Calculated properties

We ran r²SCAN+rVV10 on Ag1 Ba1 S1 Se2 Y1 (space group Cmcm) and found that its ΔE_hull is 0.0 meV per atom, its atomisation energy per atom is 4.90 eV/atom and its ρ is 5.67 g/cm^3. We ran r²SCAN+rVV10 on Br2 Cu2 I1 K1 (space group P2_1/m) and found that its formation energy per atom is -0.83 eV/atom. We ran r²SCAN+DMFT at 600 K with a fixed double counting on Fe6 Ge6 Mn1 (space group P6/mmm) and found that its magnetic-ion character at the poorer band edge in DMFT, set to 0 if gapless or if a wide band determines the gap is 0.00 % and its site-averaged persistent magnetic moment μ_Mn in DMFT is 3.61 μB. When Fe3Ni2Pd3 (space group Pmmm) is calculated with r²SCAN, the density of states at the Fermi level is 0.54 per eV per atom. We ran SevenNet-l3i5 (machine-learned potential) on Mg(Sn) in chalcopyrite zinc tin arsenide (substituted fraction x = 1/8) and found that its ΔE_sub is -0.27 eV. We ran B3LYP on F1 Mg6 N1 Si2 (space group Fm-3m) ((111) plane strained biaxially by -1.6%) and found that its elastic strain energy is 4.058 meV per atom and its mean in-plane normal stress in the tension-positive convention is -2.548 GPa. When PdGa3 (space group Pnma) is calculated with r²SCAN, the principal EFG component V_zz at the Pd site is 2.33 ×10²¹ V/m², the Pd quadrupolar asymmetry parameter η_Q is 0.01, the absolute value of eQV_zz/h at the palladium nucleus is 37.1 MHz and the highest NQR transition frequency for Pd is 11.1 MHz. When P2 Rb4 Se9 (space group C2/c) is calculated with r²SCAN+rVV10 shifted to the HSE06 gap, the long-wavelength refractive index is 2.24, the optical permittivity ε_opt is 5.04, the real part of the complex refractive index at 589 nm is 2.45, the optical anisotropy Δn in the long-wavelength limit is 0.244, the Δn at 589 nm is 0.348 and the direct absorption onset at α = 1 μm⁻¹ is 2.51 eV. When Ba2 Cr1 O4 (space group P2_1/c) is calculated with r²SCAN+U, the effective mass of holes in the a direction is 4.6 m₀, the hole mass along the b-axis is 17 m₀ and the out-of-plane hole effective mass (⊥ ab) is 32 m₀. We ran r²SCAN + spin-orbit coupling on Li2CrTiS4 (space group P2/m) and found that its spin part of the magnetisation is 0.18 T. When Cr1 O5 Sb1 (space group C2/c) is calculated with r²SCAN+U, the ΔE_hull is 120 meV per atom, the ρ is 4.35 g/cm^3 and the E_form (SOC) is -1.585 eV/atom. When Ag1 Al1 Au5 (space group P4/mmm) is calculated with r²SCAN, the formation energy per atom is -0.17 eV/atom. We ran BLYP on F2 Ge1 Pb2 Te2 (space group P-4m2) and found that its lowest zone-center optical phonon frequency (negative if imaginary) is -27.52 cm^-1. When electrons in LuCuSn (space group P63mc) is calculated with HSE06 + spin-orbit coupling, the thermopower at 900 K for a doping level of 1e+18 cm⁻³ is -26 μV K⁻¹, the thermopower at 900 K for a doping level of 1e+19 cm⁻³ is -26 μV K⁻¹, the thermopower at 900 K for a doping level of 1e+20 cm⁻³ is -26 μV K⁻¹ and the thermopower at 900 K for a doping level of 1e+21 cm⁻³ is -25 μV K⁻¹. When pyrite-type nickel disulfide (space group Pa-3) is calculated with r²SCAN0, the formation energy per atom is -0.80 eV/atom. Experiment gives NiS2 (Pa-3) a formation enthalpy of -125 kJ/mol. When conduction-band electrons in double perovskite strontium magnesium molybdate (space group I4/m) is calculated with r²SCAN + spin-orbit coupling, the maximum power factor per unit relaxation time (PF/τ) at 300 K is 19 ×10¹⁰ W/(m K² s), the maximum power factor per unit relaxation time (PF/τ) at 600 K is 45 ×10¹⁰ W/(m K² s) and the maximum power factor per unit relaxation time (PF/τ) at 900 K is 57 ×10¹⁰ W/(m K² s). When cinnabar-phase cadmium telluride (uniaxial strain ∥ [1-100]: +0.5%) is calculated with r²SCAN (remark: without LO-TO splitting), the ω_max(Γ) is 160 cm^-1. In experiments on unstrained CdTe (F-43m), the highest zone-centre phonon is 141 cm⁻¹ (Raman scattering). We ran r²SCAN + spin-orbit coupling on Ag1 In1 Te3 Zn1 (space group Cm) (remark: The undoped crystal's own electrons and holes change the coefficient by 10 μV/K or more up to 10¹⁸ per cm³ at 600 K and up to 10¹⁹ at 900 K, and the second set's often at heavier doping and lower temperature too. Those values hang on the gap, and on giving electrons and holes the same relaxation time. r2SCAN usually makes a gap too narrow. HSE06 gives these bands a gap of 0.87 eV) and found that its electrical conductivity per relaxation time σ/τ of the undoped material in its most conductive direction at 300 K is 0.00010 ×10¹⁸ per Ω m s, its electrical conductivity per relaxation time σ/τ of the undoped material in its most conductive direction at 600 K is 0.034 ×10¹⁸ per Ω m s, its electrical conductivity per relaxation time σ/τ of the undoped material in its most conductive direction at 900 K is 0.30 ×10¹⁸ per Ω m s, its undoped electrical conductivity normalised by relaxation time τ (second principal axis, 300 K) is 6.7e-05 ×10¹⁸ per Ω m s, its undoped electrical conductivity normalised by relaxation time τ (second principal axis, 600 K) is 0.023 ×10¹⁸ per Ω m s and its undoped electrical conductivity normalised by relaxation time τ (second principal axis, 900 K) is 0.20 ×10¹⁸ per Ω m s. When barium metatantalate (BaTa2O6) (space group P-31m) ((0001) plane strained biaxially by +1.6%) is calculated with HSE06+BSE, the binding energy of the first direct exciton is 1.053 eV, the energy of the first bright exciton is 4.763 eV and the refractive index at 589 nm including excitonic effects is 2.096. When Ba1 N3 Na1 U1 (space group C2/c) is calculated with r²SCAN, the ΔE_hull is 32 meV per atom, the atomisation energy per atom is 4.88 eV/atom, the ρ is 6.81 g/cm^3 and the E_form (SOC) is -1.090 eV/atom. We ran HSE06+D3 on neon (Ne) (space group Im-3m) (at a pressure of 2 GPa) and found that its computed E_gap is 15.12 eV. When Ne (solid, Fm-3m) at ambient pressure is measured, the band gap is 21.3 eV. We ran r²SCAN on Ba2Ag2Zn (space group C2/m) and found that its width of the hyperbolic region is 0.00 eV and its avg. Im ε_inter for λ from 800 to 2500 nm is 37. We ran r²SCAN+rVV10 on As1 K1 Zn1 (space group P6_3/mmc) (300 K) and found that its a-axis lattice thermal conductivity is 5.8 W/m-K, its phonon thermal conductivity along b is 5.8 W/m-K and its c-axis lattice thermal conductivity is 1.6 W/m-K. When Ti3NbRu4 (space group Pmmm) is calculated with r²SCAN, the atomic volume is 14.8 A^3/atom.